First-principles data

compound & symmetry & system & method & remark & result & experimental value \\
\hline
Au(111) in contact with Mo$_{2}$C(110) (ζ-Fe2N type) & - & - & r2SCAN+rVV10 & - & work of interfacial separation per unit area 3.11 J/m²; interfacial work of adhesion (bounded above by 2γ of the metal) 2.45 J/m²; Young–Dupré contact angle 0 deg; separation between the metal and substrate slabs 1.98 angstrom & - \\
Mn$_{2}$CoSn & No. 216 & -2.4% uniaxial strain along [111] & PBEsol & doubtful & net magnetization 0.8 μB/atom & unstrained Mn2CoSn (F-43m): saturation moment per atom 0.745 μB (polycrystal, 5 K, SQUID) \\
gallium substituting for germanium at the Al(001)/Ge(001) interface & - & 1.55×10¹⁴ per cm² & r2SCAN & the reference site may not be converged; an idealized interface; this method failed its lab check & energy of segregation from the germanium interior to the interface -0.52 eV & - \\
Ti$_{2}$TaTe$_{6}$ & No. 12 & - & r2SCAN+rVV10 & - & L* value 63; a* value 1; b* value -3; chroma (C*$_{ab}$) 3 & - \\
FrAuO2 & No. 63 & - & r2SCAN+rVV10 & - & formation energy per atom -0.9 eV atom⁻¹ & - \\
Ba3CaS4 & Cmmm & - & r2SCAN+rVV10 & - & C$_{11}$ 86.3 GPa; C$_{12}$ 18.3 GPa; C$_{13}$ 44.1 GPa; C$_{22}$ 111 GPa; C$_{23}$ 19.2 GPa; C$_{33}$ 83.6 GPa & - \\
TaNbCuAl$_{3}$ & No. 160 & - & HSE06 & - & formation energy per atom -0.5 eV atom⁻¹ & - \\
USiSe & No. 139 & Bi$_\text{Se}$, 10% Bi & PBEsol & - & length of lattice vector a 3.883 angstrom; lattice parameter c 15.89 angstrom; ⟨d⟩ from the doped site to its 5 NNs 2.988 angstrom; ΔV/V (per-atom volumes) 1.732 % & - \\
monolayer PbI2 on Ag(111) & - & - & r2SCAN+rVV10 & - & ideal work of separation (unrelaxed) 0.398 J/m²; sheet-to-surface distance 2.98 angstrom; WF of the contact 4.37 eV; sheet-induced vacuum level shift -0.507 eV & - \\
YTi(PO$_{4}$)$_{2}$ & No. 5 & - & HSE06 & - & theoretical direct gap E$_{g}$^dir 3.46 eV & - \\
Cs$_{3}$K$_{3}$MnBr$_{8}$ & No. 166 & - & r2SCAN+U+rVV10 & - & μ_Mn 4.61 Bohr magnetons & - \\
Ti$_{6}$SnBi & No. 200 & - & r2SCAN & - & Fermi-level density of states g(E$_{F}$) in the presence of SOC 0.96 per eV per atom & - \\
mercurous tungstate & No. 15 & - & r2SCAN & - & high-frequency dielectric constant 5.66; ε$_{0}$ − ε$_{∞}$ 10.3; optical index n 2.38; birefringence 0.521; optical reflectivity at photon energies below E$_{g}$ 0.167; α$_{el}$ 16.7 Å³ per formula unit & - \\
Ra$_{2}$CrF$_{6}$ & No. 64 & - & r2SCAN+U & - & average spin moment per Cr atom including induced moments 4 Bohr magnetons & - \\
Fm-3m PbF2(110) on F-43m CdS(110) & - & - & r2SCAN+rVV10 & - & interface separation energy 0.682 J/m²; minimum distance across the interface d$_{min}$ 2.23 angstrom; interface dipole -1.11 eV & - \\
palladium sulfite & No. 11 & electrons as charge carriers & HSE06+SOC & - & peak thermoelectric power factor per relaxation time at 300 K 13 ×10¹⁰ W/(m K² s); peak thermoelectric power factor per relaxation time at 600 K 26 ×10¹⁰ W/(m K² s); peak thermoelectric power factor per relaxation time at 900 K 41 ×10¹⁰ W/(m K² s) & - \\